{"compound": "InBiCa2S5", "space_group": "Cmc21, no. 36", "method": "GAM", "remark": "doubtful: it includes the strain energy of another functional's geometry", "formation energy [eV/atom]": -0.91}
{"compound": "amorphous Al67Si33 oxide", "method": "a learned potential", "density [g/cm³]": 2.640, "number density [atoms/nm³]": 78.494, "mean coordination of the cations": 4.272}
{"compound": "InY6As2Se3", "space_group": "C2/m, no. 12", "method": "r²SCAN+rVV10", "volume [Å³/atom]": 25.0}
{"compound": "VPbO3Cl", "space_group": "Pnma, no. 62", "expt.": "band gap 2.25 eV (powder, diffuse reflectance)", "method": "HSE06, corrected for spin-orbit coupling", "theoretical least direct gap [eV]": 3.51}
{"compound": "Mg15Si", "space_group": "P-6m2", "method": "DFT (r2SCAN)", "absorption of a small sphere in water (400 to 700 nm) [μm²/μm³]": 5.5, "absorption of a small sphere in water (700 to 1350 nm) [μm²/μm³]": 1.4}
{"compound": "CrCa2SbO6", "space_group": "P21/c, no. 14", "system": "(010) face, terminated by 2 O over Ca", "method": "r²SCAN+U", "theoretical gap at face [eV]": 1.05}
{"compound": "B4C(010) [Cm] with a Cs2PtC2(10-10) [P-3m1] overlayer", "method": "r²SCAN+rVV10", "work of separation [J/m²]": 0.358, "shortest distance across [Å]": 3.23, "interface dipole [eV]": -2.78}
{"compound": "zinc arsenate", "space_group": "C2/c, no. 15", "method": "DFT (r2SCAN)", "electron density of states mass [m_e]": 0.36, "effective density of conduction states at 300 K [per cm³]": 5.5e+18, "distance to the next conduction band [eV]": 0.93, "hole mass [m_e]": 5.4, "hole density of states mass [m_e]": 5.6, "effective density of valence states at 300 K [per cm³]": 3.3e+20}
{"compound": "SnHfSe4", "space_group": "C2/m, no. 12", "method": "r²SCAN+rVV10", "formation energy [eV/atom]": -0.94}
{"compound": "Zn3CaRb4F12", "space_group": "Im-3m, no. 229", "method": "DFT (r2SCAN)", "field gradient Vzz (Rb) [×10²¹ V/m²]": 2.90, "field gradient's asymmetry (Rb)": 0.00, "quadrupole coupling size (Rb) [MHz]": 9.36, "highest NQR line (Rb) [MHz]": 4.68, "field gradient Vzz (Ca) [×10²¹ V/m²]": 0.00, "field gradient Vzz (Zn) [×10²¹ V/m²]": -3.26}
{"compound": "YCu2Au4Al", "space_group": "R-3m", "method": "DFT (r2SCAN)", "bulk modulus [GPa]": 113}
{"compound": "Sc6Rh5Ga", "space_group": "Immm", "method": "DFT (r2SCAN)", "wavelength (dip in reflectance) [nm]": 480, "reflectance (dip in reflectance) [%]": 29}